Simulation summary

[DFT (r2SCAN)] rhombohedral NbMoC₂ (No. 166): density ρ = 8.19 g/cm³, formation energy ΔEcp relative to the most competing phases = 158 meV per atom, cohesion energy = 7.07 eV atom⁻¹, total DOS at the Fermi energy = 0.47 per eV per atom
[DFT (r2SCAN)] orthorhombic TlHgF₃ (No. 62): magnetization M = 0.00 μ_B/atom
[DFT (r2SCAN)] tetragonal Ti₆InAlN₂ (No. 123): site magnetic moment (max.) = 0.12 μ_B, magnetization = 0.07 T, abs((N_↑ − N_↓)/(N_↑ + N_↓)) at EF = 16 %, E(lowest non-FM order) − E(FM) = 1 meV per magnetic atom
[PET-OMAD-S (machine-learned potential)] tetragonal Cd₂BeSe₃ (No. 119): K0 = 58 GPa
[DFT-PBEsol] rocksalt NaI, +2.4% biaxial strain in the (110) plane: ε(0) = 7.9; vs lab value: unstrained NaI (Fm-3m): static permittivity = 7.28 (293 K)
[DFT (r2SCAN)] K2TcCl6 (Fm-3m): magnetization M = 0.00 μ_B/atom
[DFT-PBEsol] cubic ZrTi₃C₄ (No. 221): N(E) within ~0.4 eV of EF = 0.166 states/eV per atom, G_VRH = 182.1 GPa, VRH Young's modulus = 440.2 GPa, highest phonon frequency at q = 0 for the cell used in the calculation = 677.5 1/cm, mixing energy relative to ZrC and TiC in the Fm3̄m structure = 81.02 meV per atom, Hill-averaged Poisson ratio = 0.209
[PET-OMAD, Reuss's bound at 300 K (on a structure that the potential relaxed and DFT didn't)] hexagonal LiBaSb (No. 194): MLIP-predicted bulk modulus (Reuss average) at room temperature = 25 GPa